| crystal | symmetry | case | lab value | functional | remark | result |
|---|---|---|---|---|---|---|
| Ca3Mn2O7 | I4/mmm | - | Ca3Mn2O7 (Cmcm): volume 11.21 Å³/atom (diffraction) | r2SCAN+U | - | average volume per atom 11.0 A^3/atom |
| Pb3SiC2 | P3m1 | sheet, 2 layers | - | rev-vdW-DF2 | doubtful | cleavage energy 0.46 J/m² |
| GdIr3Si2 | P6/mmm | - | - | r2SCAN | - | shear modulus G 126 GPa; E 319 GPa |
| (101) tungsten digermanide surface | I4/mmm | - | - | r2SCAN+rVV10 | - | γ_surf 1.81 J/m² |
| tantalum phosphide | P6_3/mmc | - | - | r2SCAN | doubtful | average Fermi velocity 3.918 10⁵ m/s |
| PdRhTe2 | P-3m1 | - | - | BEEF-vdW | - | mass per unit volume 8.85 g/cm^3; density of states at the Fermi energy 0.61 per eV per atom |
| Sc2S2BrCl | Pmm2 | - | - | scattering in proportion to the density of states in r2SCAN with spin-orbit coupling | - | Seebeck coefficient α with DOS-proportional scattering at an n-type doping level of 10²¹ cm⁻³ and 600 K -147 μV K⁻¹; thermopower at 600 K for hole doping of 10²¹ cm⁻³ in the DOS scattering model -2 μV K⁻¹ |
| CaGeBr4 | R-3m | - | - | HSE06 | - | calculated energy band gap 3.01 eV |
| Cs3FeO3 | C2/m | - | - | r2SCAN+U | - | average volume per atom 23.5 A^3/atom |
| ThNiSb | P-62m | - | - | r2SCAN | the magnetic order is undecided | net magnetization 0.09 μ_B/atom |
| CeCrB4 | Cmmm | - | - | r2SCAN | - | formation enthalpy -0.59 eV per atom |
| diamond cubic Si | Fd-3m | - | longitudinal speed of sound 9.04 km/s, transverse speed of sound 5.34 km/s, Debye temperature 625 K (approximate value) | PBE | - | longitudinal sound speed in the polycrystalline material 8.695 km/s; isotropic aggregate V_S 5.242 km/s; Debye temperature (elastic) 631.1 K |
| double perovskite Cs2InSbCl6 | - | - | - | HSE06 | - | formation enthalpy -1.43 eV per atom |
| Cs2AgCoBr6 | Fm-3m | - | - | r2SCAN+rVV10 | - | mass per unit volume 5.11 g/cm^3; cohesive energy 3.01 eV per atom; density of states at the Fermi energy 0.203 per eV per atom |
| Li2BeB | P-3m1 | - | - | PBE | - | formation enthalpy 0.10 eV per atom |
| BaThAs2 | Fd-3m | - | - | r2SCAN+rVV10 | - | average volume per atom 31.6 A^3/atom |
| K6PbNiO5 | P-1 | - | - | PBE+U | - | net magnetization 0.15 μ_B/atom |
| Th2NH3 | P-3m1 | - | - | r2SCAN | - | mass per unit volume 10.73 g/cm^3; signed distance to the hull of all other phases (positive above) 90 meV/atom; cohesive energy 4.87 eV per atom; density of states at the Fermi energy 0.15 per eV per atom |
| anti-Ruddlesden-Popper Sr4Sb2O | I4/mmm | (100) surface, 9.9 Å film | - | PBE+D4 | doubtful: it includes the strain energy of another functional's geometry | γ_surf 0.79 J/m² |
| MgTi2O4 | P-4m2 | - | - | PBE | - | shear modulus G 63 GPa; E 168 GPa |
| NbTa2 | P-3m1 | - | - | PBEsol | - | mass per unit volume 14.28 g/cm^3; mean nearest-neighbor separation 2.822 Å; length of lattice vector a 4.638 Å; unit-cell parameter c 2.838 Å; avg. NN distance at the Ta site (8 neighbors) 2.847 Å |
| Ca4Co2O7 | Cmce | - | - | r2SCAN | - | maximum site-projected spin moment 2.940 μB |
| tetragonal diplatinum silicide | - | -3% equibiaxial strain in (001) | - | revPBE | - | lowest zone-centre optic mode frequency (negative when imaginary) 109.2 1/cm |
| Cs2AgSbCl6 double perovskite | Fm-3m | - | - | PBEsol | - | Hill shear modulus 10.69 GPa; Young's modulus (Voigt–Reuss–Hill average) 28.76 GPa; elastic tensor component C11 49.84 GPa; elastic tensor component C12 21.50 GPa; elastic tensor component C44 8.84 GPa |